Calculated properties

r²SCAN predicts that CaYbSn2 (space group P4/mmm) has a computed band-gap energy of 0.00 eV.
r2SCAN+rVV10 predicts that CsGeIBr2 (space group P4mm) has a computed band-gap energy of 0.55 eV.
HSE06 gives bismuth orthoborate (space group R-3c) a computed band-gap energy of 3.71 eV.
r²SCAN predicts that Cs2TlBiF6 (space group I4/m) has a computed band-gap energy of 3.71 eV.
r²SCAN gives arsenopyrite-type FeAsTe a computed band-gap energy of 0.31 eV.
DD-r2SCANH with spin-orbit coupling gives PbLuInS4 (space group Pnma) a computed band-gap energy of 2.29 eV.
HSE06 gives K2PtI5 (space group P4/m) a computed band-gap energy of 0.50 eV.
r²SCAN predicts that rock-salt lithium chloride has a computed band-gap energy of 7.44 eV. Experimentally, LiCl (Fm-3m) has a band gap of 9.4 eV (NaCl structure).
r²SCAN predicts that KZn4AsP2 (space group R-3m) has a computed band-gap energy of 0.79 eV.
HSE06 predicts that ZnAlAsSe (space group R3m) has a computed band-gap energy of 2.36 eV.
PBEsol gives Sb2AlNAs2 (space group I-4m2) (lattice fixed to that of In2AlNAs2) a computed band-gap energy of 0.00 eV.
HSE06 predicts that strontium tetraborate (space group Pmn2_1) has a computed band-gap energy of 9.30 eV. When it is measured, the optical gap is 10.33 eV (orthorhombic Pmn21, optical absorption edge).